crystal & symmetry & case & functional & remark & result & expt. \\
\hline
Hg₂ZnS₃ & P3m1, No. 156 & - & Stillinger-Weber (force field) & without LO-TO splitting & highest zone-center phonon frequency 446 cm⁻¹ & - \\
Sn (elemental tin) & P6₃/mmc, No. 194 & - & WC & - & density of states within about 0.2 eV of the Fermi level 0.049 states/eV per atom & - \\
MgGeN₂ (magnesium germanium nitride) & R3m, No. 160 & -2.4% biaxial strain in the (0001) plane & PBEsol & - & strain normal to the (0001) plane 0.953 % & - \\
B2 MgLa & Pm-3m & -1% uniaxial strain along [001] & PBEsol & - & volume 29.8 Å³ per atom & unstrained MgLa (Pm-3m): volume 31.05 Å³/atom (diffraction) \\
MnPdGe & P6̄2m, No. 189 & - & r2SCAN & - & spin polarisation of the current 42 %; lowest plasma frequency of any direction 3.76 eV; highest plasma frequency of any direction 4.74 eV; resistivity times mean free path 16.2 10⁻¹⁶ Ω m²; resistivity times mean free path, along the best axis 11.9 10⁻¹⁶ Ω m²; resistivity times mean free path, along the worst axis 19.7 10⁻¹⁶ Ω m² & - \\
AuAgIn & F-43m & - & PBEsol & - & elastic constant C44 2.03 GPa; Poisson's ratio (Hill average) 0.490; longitudinal speed of sound in a polycrystal 2.906 km/s; transverse speed of sound in a polycrystal 0.408 km/s; elastic Debye temperature 49.97 K & - \\
AlB₂N₃ & I4̄m2, No. 119 & +1% biaxial strain in the (100) plane & PET-OMat-S (machine-learned potential) & - & mean lattice thermal conductivity at 300 K 137.9 W/(m K); lattice thermal conductivity across the c axis at 300 K 160.4 W/(m K); mean lattice thermal conductivity at 300 K with a single isotope of each element 147.5 W/(m K) & - \\
V₅O₄(PO₄)₂ & P1̄, No. 2 & - & r2SCAN & - & volume 10.6 Å³ per atom & - \\
Tl₂(IO₃)I & C2/m, No. 12 & - & r²SCAN+rVV10 & - & net magnetic moment 0.00 μB per atom & - \\
LaTa₂O₅N & P4/mmm, No. 123 & - & r2SCAN & without LO-TO splitting & highest zone-center phonon frequency 913 cm⁻¹ & - \\
Pb₃Sb₂Te₂S₄ & R3̄m, No. 166 & - & derived from perturbation theory for the dielectric response (r²SCAN) & - & largest principal refractive index 4.39; mean Born charge of Pb 4.62 e & - \\
CdZnSe2 & R3m & - & PBE & - & lowest optical phonon at the zone centre (negative if imaginary) 41.32 cm⁻¹ & - \\